{"formula": "BaSrZnTe3", "sg": "Pnma", "xc": "r²SCAN", "formation energy [eV/atom]": -1.54}
{"formula": "ZrTa2GaC2", "sg": "P63mc", "xc": "r²SCAN", "resistivity from phonons at 300 K (in the basal plane) [μΩ cm]": 30.21, "resistivity from phonons at 300 K (along c) [μΩ cm]": 43.01, "electron-phonon coupling constant λ": 0.400, "electrons' mean free path at 300 K [nm]": 6.023}
{"formula": "Ge3Cl5F", "sg": "Cm", "xc": "HSE06", "calculated least direct gap [eV]": 3.96, "calculated band gap with spin-orbit coupling [eV]": 3.82}
{"formula": "KRu2Sb2", "sg": "I4/mmm", "case": "neutral Ru vacancy (VRu), Ru-rich", "xc": "r²SCAN+rVV10", "formation energy [eV]": 0.19}
{"formula": "Rb3BrCl2", "sg": "Immm", "xc": "r²SCAN+rVV10", "quadrupole coupling size (Cl) [MHz]": 0.423, "highest NQR line (Cl) [MHz]": 0.242}
{"formula": "Mn2FeAl4", "sg": "C2/m", "xc": "r²SCAN", "density [g/cm³]": 4.73, "energy above competing phases [meV/atom]": 34, "cohesive energy [eV/atom]": 3.90, "states at Fermi level [per eV per atom]": 0.45}
{"formula": "Fe5GeB2", "sg": "I4/mcm", "xc": "r²SCAN", "magnetic moment [μB/atom]": 1.46}
{"formula": "Cs2LiSb", "sg": "F-43m", "xc": "HSE06", "electron effective mass [m_e]": 0.17}
{"formula": "Zn3Lu on amorphous SiO2", "xc": "r²SCAN with HSE06 band edges", "remark": "a learned potential made the glass; doubtful", "hole barrier [eV]": 5.61}
{"formula": "lead(II) telluride", "sg": "I4/mmm", "measured": "PbTe (halite, Fm-3m): electron mass 0.21 m_e (density-of-states)", "xc": "r²SCAN+rVV10", "electron mass (in the ab plane) [m_e]": 3.1, "electron mass (along c) [m_e]": 0.099}
{"formula": "Gd4B3C4 (11-1)", "sg": "P2/m", "case": "GdBC termination above Gd2BC2", "xc": "r²SCAN", "work function [eV]": 2.88}
{"formula": "LiCuO2", "sg": "C2/m", "case": "temperature: 300", "xc": "r²SCAN+U", "lattice thermal conductivity in its best direction at 300 K by the Boltzmann equation in r2SCAN+U [W/(m K)]": 33.30, "mean lattice thermal conductivity with one isotope of each element at 300 K by the Boltzmann equation in r2SCAN+U [W/(m K)]": 15.74, "share of the heat-carrying phonons' scattering that is by four-phonon collisions at 300 K by the Boltzmann equation in r2SCAN+U [%]": 15.1, "free path beyond which half of the heat is carried at 300 K by the Boltzmann equation in r2SCAN+U [nm]": 15.8, "lattice thermal conductivity along a at 300 K by the Boltzmann equation in r2SCAN+U [W/(m K)]": 6.11, "lattice thermal conductivity along b at 300 K by the Boltzmann equation in r2SCAN+U [W/(m K)]": 33.30}
{"formula": "CsTlO2", "sg": "R-3m", "xc": "r²SCAN", "mean on site force constant (Cs) [N/m]": 65, "mean on site force constant (Tl) [N/m]": 154, "mean on site force constant (O) [N/m]": 90}
{"formula": "Cs2PdH4", "sg": "P42/mnm", "xc": "r²SCAN+rVV10", "remark": "without LO-TO splitting", "highest zone-center phonon [cm-1]": 1867}
{"formula": "La2Co3NiSi4", "sg": "P-4m2", "case": "neutral Co vacancy (VCo) (site 3 of 3), 30-atom cell, from the pure elements", "xc": "r²SCAN+rVV10", "remark": "doubtful: it includes the strain energy of another functional's geometry", "formation energy [eV]": 1.52}
{"formula": "ScZrPd14", "sg": "P4/mmm", "xc": "r²SCAN", "nearest neighbours (Pd–Pd) [Å]": 2.79, "nearest neighbours (Sc–Pd) [Å]": 2.79, "nearest neighbours (Zr–Pd) [Å]": 2.79}
{"formula": "AgBS4O14", "sg": "P21/c", "xc": "r²SCAN", "electrons per atom (filled shells, O 2p)": 4.6, "band centre from the valence band top (filled shells, O 2p) [eV]": -4.16}
{"formula": "TaFeRuAl", "sg": "F-43m", "xc": "r²SCAN", "largest shear thickness coupling k2 [%]": 0.4, "largest clamped film e31f [C/m²]": 0.53, "largest harvesting figure [GPa]": 0.62}
{"formula": "TaWMo2C4", "sg": "P3m1", "xc": "r²SCAN", "lattice constant a [Å]": 2.940, "lattice constant c [Å]": 11.35, "density [g/cm³]": 11.81, "mean distance to the nearest neighbour [Å]": 2.196, "shortest distance between two atoms [Å]": 2.176}
{"formula": "BaMgB2O5", "sg": "P21/c", "case": "at 600 K", "xc": "r²SCAN", "lattice thermal conductivity (a) [W/(m K)]": 0.81, "lattice thermal conductivity (b) [W/(m K)]": 1.5, "lattice thermal conductivity (c) [W/(m K)]": 1.2}
{"formula": "Mg2Rh3In", "sg": "P4/mmm", "xc": "r²SCAN", "quadrupole coupling size (In) [MHz]": 44.4, "highest NQR line (In) [MHz]": 7.40}
{"formula": "dimagnesium silicate", "sg": "Cmc21", "measured": "Mg2SiO4 (Fd-3m): highest zone-centre phonon 834 cm⁻¹ (Raman)", "xc": "r²SCAN", "remark": "without LO-TO splitting", "highest zone-center phonon [cm-1]": 899}
{"formula": "t-HfO2(001) deposited on cubic CdS(100), fit 2", "xc": "r²SCAN+rVV10", "work of separation [J/m²]": 1.16, "shortest distance across [Å]": 2.24, "interface dipole [eV]": -0.972}
{"formula": "VFe6Ge", "sg": "P4/mmm", "xc": "r²SCAN", "mean Bader basin volume (V) [Å³]": 10.0, "mean Bader basin volume (Fe) [Å³]": 11.9, "mean Bader basin volume (Ge) [Å³]": 14.7}